DFT (r2SCAN) predicts that Y6O3N2 [C2/m, #12] has an average DOS within approximately ±0.4 eV of the Fermi level of 0.338 states/eV per atom. DFT-PBEsol gives CrIrNi [P2_1/m, #11] an average DOS within approximately ±0.4 eV of the Fermi level of 0.877 states/eV per atom. DFT-PBEsol gives UVC2 [Pnma, #62] (remark: doubtful: the average over energy may be far from the value at the Fermi level itself, and can even change the other way) an average DOS within approximately ±0.4 eV of the Fermi level of 0.955 states/eV per atom. r2SCAN+D3(BJ) gives NbSeS [P-3m1, #164] (25% unlike-species pairs, P-3m1 ordering) an average DOS within approximately ±0.4 eV of the Fermi level of 0.534 states/eV per atom. MS-PBEl predicts that CrMoSi2C4 [P3m1, #156] (at the lattice parameters of NbMoSi2C4) has an average DOS within approximately ±0.4 eV of the Fermi level of 0.254 states/eV per atom, an electron spin polarization in an energy window around EF of 8.07 % and a maximum site-projected spin moment of 2.196 Bohr magnetons. DFT-PBEsol predicts that Ga3P3Te4Se2 [P-1, #2] has an average DOS within approximately ±0.4 eV of the Fermi level of 0.358 states/eV per atom. DFT (r2SCAN) predicts that Ta3TiC4 [I4/mmm, #139] has an average DOS within approximately ±0.4 eV of the Fermi level of 0.304 states/eV per atom. r2SCAN+SOC predicts that Zr4Si3Ge5 [Cm, #8] has an average DOS within approximately ±0.4 eV of the Fermi level of 0.289 states/eV per atom and an energy of mixing ΔE_mix (reference states: ZrSi2 and ZrGe2, both in space group Cmcm) of 14.62 meV/atom. r2SCAN+rVV10 predicts that neutral antisite Ni on the Si sublattice in BeNi2Si [P4/mmm, #123] (32-site supercell) has an average DOS within approximately ±0.4 eV of the Fermi level of 0.473 states/eV per atom. DFT (r2SCAN) gives neutral antisite Mo on the Nb sublattice (next to 6 Mo, 6 Nb and 2 Pt) in Nb6Mo5Pt [C2/m, #12] (24-site supercell) an average DOS within approximately ±0.4 eV of the Fermi level of 0.586 states/eV per atom. DFT-PBEsol predicts that Zn incorporated on the Au sublattice in La3AuGa3Ge2 [P31m, #157] (substituted fraction x = 1/6) has an average DOS within approximately ±0.4 eV of the Fermi level of 0.460 states/eV per atom. DFT-PBEsol gives Ba2SrMg [Cmmm, #65] an average DOS within approximately ±0.4 eV of the Fermi level of 1.297 states/eV per atom. DFT (LDA) predicts that CoF2 [Pa-3, #205] (up-up-down-down magnetic structure) has an average DOS within approximately ±0.4 eV of the Fermi level of 1.323 states/eV per atom, a maximum site-projected spin moment of 2.465 Bohr magnetons and an energy referenced to the solution from a parallel initial spin alignment of 48.12 meV per Co atom. Measurements on CoF2 (P42/mnm) find an ordered moment of 2.57 μB (for Co, at a low temperature). DFT (LDA) gives MnPdNi4 [F-43m, #216] (noncollinear tetrahedral spin configuration) an average DOS within approximately ±0.4 eV of the Fermi level of 1.327 states/eV per atom, a maximum site-projected spin moment of 3.453 Bohr magnetons and an energy difference ΔE with respect to the FM-initialised solution of 9.742 meV per Mn atom. HSEsol gives a neutral Ti monovacancy in TiIr2Cu [P4/mmm, #123] (32-site supercell) an average DOS within approximately ±0.4 eV of the Fermi level of 0.670 states/eV per atom. DFT-PBEsol predicts that Sc3CoAg2 [Cmmm] has an average DOS within approximately ±0.4 eV of the Fermi level of 0.779 states/eV per atom. optB88-vdW predicts that In2Se [P63/mmc] (remark: doubtful) has an average DOS within approximately ±0.4 eV of the Fermi level of 0.248 states/eV per atom. optPBE-vdW predicts that Hf2SnSe4Te2 [C2/m, #12] has an average DOS within approximately ±0.4 eV of the Fermi level of 0.295 states/eV per atom. DFT-PBEsol predicts that Rh2CuSn [I4/mmm, #139] has an average DOS within approximately ±0.4 eV of the Fermi level of 0.488 states/eV per atom and a highest Γ-point phonon frequency of the simulation cell of 233.1 cm-1. DFT-PBEsol gives Ni2Au3CuSn6 [P-31m, #162] ((0001) in-plane biaxial strain of +1%) (remark: doubtful: the average over energy may be far from the value at the Fermi level itself, and can even change the other way) an average DOS within approximately ±0.4 eV of the Fermi level of 0.417 states/eV per atom. DFT (r2SCAN) gives Cr incorporated on the Mn sublattice (next to 4 Co and 4 Mn) in inverse Heusler Mn2CoGa (substituted fraction x = 1/16) an average DOS within approximately ±0.4 eV of the Fermi level of 0.377 states/eV per atom, an electron spin polarization in an energy window around EF of 18.04 %, a total spin moment per cell of 63 Bohr magnetons and a maximum site-projected spin moment of 3.741 Bohr magnetons. DFT-PBEsol predicts that Lu4PdPt3P4 [Fmm2, #42] has an average DOS within approximately ±0.4 eV of the Fermi level of 0.374 states/eV per atom, a G_Hill of 48.38 GPa, a Young's modulus (Voigt–Reuss–Hill average) of 130.1 GPa, a highest Γ-point phonon frequency of the simulation cell of 385.3 cm-1, an energy of mixing ΔE_mix (reference states: LuPtP and LuPdP, both in space group P-6m2) of 0.333 meV/atom and a νH of 0.344. DFT (r2SCAN) predicts that neutral H in an interstitial position in Ti6NbMoC4 [R3m, #160] (24-site supercell) has an average DOS within approximately ±0.4 eV of the Fermi level of 0.673 states/eV per atom. BEEF-vdW gives In incorporated on the Ru sublattice in CaNi2RuO6 [R3, #146] (substituted fraction x = 1/4) (remark: doubtful) an average DOS within approximately ±0.4 eV of the Fermi level of 0.459 states/eV per atom, an electron spin polarization in an energy window around EF of -11.38 %, a total spin moment per cell of 11.55 Bohr magnetons and a maximum site-projected spin moment of 1.527 Bohr magnetons. GAM predicts that Y incorporated on the Sr sublattice (site 2 of 4) in Sr7Ca3 [P-1, #2] (substituted fraction x = 1/21) has an average DOS within approximately ±0.4 eV of the Fermi level of 1.292 states/eV per atom. DFT-PBEsol predicts that La2W4SiGe3C2 [I4mm, #107] (-0.8% uniaxial deformation along [110]) has an average DOS within approximately ±0.4 eV of the Fermi level of 0.458 states/eV per atom, an E(ε) − E(0) of 1.326 meV/atom and a uniaxial stress (+ tensile, − compressive) of -3.191 GPa. r2SCAN+rVV10 predicts that Ni incorporated on the Au sublattice in Au2Cu [I4/mmm, #139] (substituted fraction x = 1/18) (remark: doubtful: the cells may differ in a second way, such as a distortion that only some of them made, so their differences needn't come from the stated change) has an average DOS within approximately ±0.4 eV of the Fermi level of 0.284 states/eV per atom. vdW-DF predicts that Sc2TiRh5B2 [P4/mbm, #127] has an average DOS within approximately ±0.4 eV of the Fermi level of 0.321 states/eV per atom. hybrid DFT (HSE06) gives CoPdAu2In [P3m1] an average DOS within approximately ±0.4 eV of the Fermi level of 0.363 states/eV per atom and a maximum site-projected spin moment of 2.145 Bohr magnetons. rSCAN predicts that SnGe [R3m, #160] has an average DOS within approximately ±0.4 eV of the Fermi level of 0.047 states/eV per atom. optB88-vdW gives Nb incorporated on the Pt sublattice in PtTe2 [C2/m, #12] (substituted fraction x = 1/12) an average DOS within approximately ±0.4 eV of the Fermi level of 0.356 states/eV per atom. MS1 gives Ti2NbV2Fe [C2/m] an average DOS within approximately ±0.4 eV of the Fermi level of 0.941 states/eV per atom and an energy of mixing ΔE_mix (reference states: Ti2V3Fe and Ti2Nb3Fe, both in space group R-3m) of 23.86 meV/atom.